formula; symmetry; case; functional; result; observed
RhZnGa; Fdd2, #43; temperature: 300; Boltzmann equation in PET-MAD, on a structure that the potential relaxed and DFT didn't; "average κ_L at 300 K (MLIP, BTE) 4.12 W/(m·K); BTE-calculated κ_latt in the direction of easiest heat flow at 300 K (ML interatomic potential) 4.28 W/(m·K); MLIP-BTE phonon thermal conductivity at 300 K, minimised over all directions 3.82 W/(m·K); MLIP-based Boltzmann-transport lattice thermal conductivity anisotropy (highest/lowest direction) at 300 K 1.12; directionally averaged lattice thermal conductivity κ_L of the isotopically pure crystal at 300 K from the phonon BTE with an ML potential 4.16 W/(m·K); mean ratio of phonon linewidth to phonon frequency at 300 K from the Boltzmann equation with MLIP force constants 1.9 %"; -
CdZnSi2As4; P2221; -; a calculation of effective masses (r²SCAN on HSE06's structure, without spin-orbit coupling); "lowest hole effective mass in any crystal direction 0.22 m_e; highest hole effective mass in any crystal direction 0.48 m_e; splitting between the top two valence bands at the VBM 0.23 eV; closest approach in energy of the next band to the lowest conduction band in the vicinity of the CBM 0.10 eV; minimum splitting between the top two valence bands near the VBM 0.16 eV; energy separation between the CBM and the opposite-spin conduction band edge 0.00 eV"; -
MnCrO4 (manganese(II) chromate); Cmmm, #65; -; DFT-r2SCAN; volume per atom 9.3 A^3/atom; MnCrO4 (Cmcm): volume 12.84 Å³/atom (298 K, diffraction)
MgPbS2; P4/mmm; -; DFT (LDA); DOS near E_F (about ±0.4 eV) 0.041 states/eV per atom; -
NiAu2O4; I41/a, #88; -; DFT-PBEsol; calculated electronic band gap 0.00 eV; -
Sc2BeSi2; P4/mbm, #127; -; DFT-PBE; "density ρ 3.17 g/cc; energy above the convex hull of competing phases 96 meV per atom; cohesive energy 4.80 eV/atom; electronic DOS g(E_F) 0.27 per eV per atom"; -
BeCl2 (beryllium dichloride); P-3m1, #164; sheet, 3-layer-thick film; PET-OMat-S+D3(BJ) (machine-learned potential); cleavage energy 0.23 J/m^2; -
ordered Sc0.5In0.5N; C2/m, #12; -; DFT-PBE; static dielectric constant ε_0 51.5; -
NbTaW2; Cmm2; -; PET-OMat-S (machine-learned potential); lowest zone-center optical phonon frequency (negative if imaginary) 81.68 cm^-1; -
GeSSe; P3m1, #156; [0001] axis strained uniaxially by -1.5%; LAK; calculated electronic band gap 0.61 eV; -
Cs4AuTlSn3; Cc, #9; -; DFT-HSE06; calculated electronic band gap 0.84 eV; -
ScCrHfO5; Cc, #9; -; DFT-PBE; formation energy from the elements -2.95 eV/atom; -
double perovskite caesium silver indium bromide; -; -; G₀W₀@r²SCAN; calculated direct–fundamental quasiparticle gap difference (G₀W₀, electron–hole interaction neglected) 0.00 eV; -
SrCoGe2O6; R3, #146; u: 8.0, double counting: following, kelvin: 600; PBEsol+DMFT at 600 K with U = 8 eV; proportion of states on the magnetic ions at the poorer edge of the DMFT band gap, defined as 0 if the gap is absent or set by a broad band 0.0 %; -
Cr3SeI7; P3m1, #156; -; r²SCAN+rVV10; total magnetic moment per atom 0.82 μB/atom; -
ZrTaC2; P4/mmm, #123; -; DFT-r2SCAN; intrinsic resistivity at 300 K 20.3 micro-ohm cm; -